DFT results

* SrAl3(BO3)4 (R32): r²SCAN compression modulus 178 GPa
* Sr2Rh2CuGe3 (Amm2): r²SCAN compression modulus 89 GPa
* Mo9NiSi6 (Cm): r2SCAN+rVV10 compression modulus 250 GPa
* SrMgPd2 (R-3m): r²SCAN compression modulus 47 GPa
* SrTeH6 (C2/m): SevenNet-0 (machine-learned potential) compression modulus 28 GPa
* Fe2Ni (P-3m1): r²SCAN compression modulus 185 GPa; vs experiment: Fe2Ni (alloy, Fm-3m): bulk modulus = 101.6 GPa (298 K, adiabatic)
* SrAgSn3 (I4mm): r²SCAN compression modulus 51 GPa
* Nb3Co4B7 (Cmcm): r²SCAN compression modulus 297 GPa
* VRh4Ga3 (P4/mmm): r²SCAN compression modulus 210 GPa
* ZrCu6Al6 (Immm): r²SCAN compression modulus 136 GPa
* MgGaAlTe4 (I-4): r²SCAN compression modulus 30 GPa
* Ti3Nb2Au (P4/mmm): PET-MAD-S 1.6 (machine-learned potential) compression modulus 126 GPa
* Cu9Co3B8O24 (P1): r2SCAN+U compression modulus 105 GPa
* Hg3BeTe4 (P-43m): r2SCAN+rVV10 compression modulus 47 GPa
* La4Cu2O (C2/m): r2SCAN+rVV10 compression modulus 59 GPa
* BiCrO3 (C2/c): r2SCAN+U compression modulus 140 GPa
* Ba2P6O17 (P21): r²SCAN compression modulus 33 GPa
* CrCo7 (P-6m2): DFT-LDA (remark: doubtful) compression modulus 270 GPa
* La4Ag2MgGa (R-3m): PET-OMat-S (machine-learned potential) compression modulus 45 GPa
* La2Ru (Pnma): r²SCAN compression modulus 47 GPa
* Pd4Pt3P2 (P-1): r²SCAN compression modulus 182 GPa
* Ba3CaP2Cl2 (Cm): r2SCAN+rVV10 compression modulus 30 GPa
* Y3MgIn2 (P-3m1): r²SCAN compression modulus 58 GPa
* Sr2PdGaN (P21/m): r²SCAN compression modulus 48 GPa